Cl6 Cr1 K2 Na1 (Fm-3m) was studied in HSE, where its computed least direct gap equals 3.93 eV.
MgSbSe2Cl (P21/m) was studied in HSE06+D3, where its computed least direct gap equals 2.12 eV, its computed band gap with spin-orbit coupling equals 1.93 eV, its density equals 4.53 g/cm³ and its energy above competing phases equals 47 meV/atom.
Te3 Y2 (Immm) was studied in HSE06+D3, where its computed least direct gap equals 1.75 eV, its computed band gap with spin-orbit coupling equals 0.57 eV, its density equals 5.67 g/cm³ and its energy above competing phases equals 74 meV/atom.
Within r²SCAN, Ba1 Cr1 Cu1 S3 (Cmcm) is found to have a computed least direct gap of 0.57 eV.
Within r2SCAN+U, LaFe4Cm3O12 (Pm) is found to have a computed least direct gap of 2.60 eV and a computed band gap with spin-orbit coupling of 2.15 eV.
C10H12AgN3O6 (P-1) was studied in HSE, where its computed least direct gap equals 3.76 eV and its computed band gap with spin-orbit coupling equals 3.70 eV.
Within HSE, C10H9NO6Zn (P-1) is found to have a computed least direct gap of 4.67 eV and a computed band gap with spin-orbit coupling of 4.61 eV.
Within HSE, danburite (CaSi2B2O8) is found to have a computed least direct gap of 7.65 eV.
K2PaNpN4 (P2/m) was studied in HSE, where its computed least direct gap equals 2.47 eV.
Within HSE, PbZrO3 (Pbam) is found to have a computed least direct gap of 3.85 eV, a computed band gap with spin-orbit coupling of 3.56 eV and a computed least direct gap with spin-orbit coupling of 3.56 eV.
Within HSE, Cs1 Np1 O6 U1 (Imma) is found to have a computed least direct gap of 2.97 eV.
Within r2SCAN+U, I6 Pu1 Rb1 Sn1 (P312) is found to have a computed least direct gap of 1.47 eV and a computed band gap with spin-orbit coupling of 1.48 eV.
Within HSE, Eu1 Mo2 O8 Tl1 (Pbcn) is found to have a computed least direct gap of 2.69 eV.
Cu1 S1 Sm1 Te1 (Pbca) was studied in HSE (remark: 4f levels left out), where its computed least direct gap equals 0.70 eV.
F7 N2 O2 Rb1 Zn2 (C2/m) was studied in HSE06+D3, where its computed least direct gap equals 3.50 eV, its density equals 3.81 g/cm³ and its energy above competing phases equals 31 meV/atom.
CsAtF (I4/mmm) was studied in HSE, where its computed least direct gap equals 2.34 eV, its computed band gap with spin-orbit coupling equals 1.63 eV and its computed least direct gap with spin-orbit coupling equals 1.63 eV.
C16H18BrNO4 (P21) was studied in HSE, where its computed least direct gap equals 3.34 eV and its computed band gap with spin-orbit coupling equals 3.33 eV.
Be1 O3 Si1 (Aem2) was studied in HSEsol, where its computed least direct gap equals 7.71 eV, its density equals 2.72 g/cm³ and its energy above competing phases equals 29 meV/atom.
Li2BaMg(PO4)2 (P-3) was studied in GW (G0W0@r2SCAN), where its computed least direct gap equals 9.45 eV, its quasiparticle weight at valence top equals 0.81, its quasiparticle weight at conduction bottom equals 0.87, its computed band gap with spin-orbit coupling equals 9.36 eV and its computed least direct gap with spin-orbit coupling equals 9.43 eV.
La1 Ni1 O2 (C2/m) was studied in r2SCANh, where its computed least direct gap equals 2.62 eV, its density equals 5.30 g/cm³ and its energy above competing phases equals 174 meV/atom.
As4 Cd1 Hg1 (C2221) was studied in HSE, where its computed least direct gap equals 0.59 eV.
Co2 Ge1 O4 (R-3m) was studied in GW (G0W0@r2SCAN), where its computed least direct gap equals 2.18 eV, its computed band gap with spin-orbit coupling equals 2.18 eV, its quasiparticle weight at valence top equals 0.63 and its quasiparticle weight at conduction bottom equals 0.65. Experimentally, Co2 Ge1 O4 (Fd-3m) has a band gap of 3.16 eV (diffuse reflectance).
Ba2 O5 Sb2 (P21/c) was studied in r²SCAN, where its computed least direct gap equals 2.16 eV and its computed band gap with spin-orbit coupling equals 2.15 eV.
Within HSE, BaLaCl5 (C2/c) is found to have a computed least direct gap of 5.63 eV and a computed band gap with spin-orbit coupling of 5.43 eV.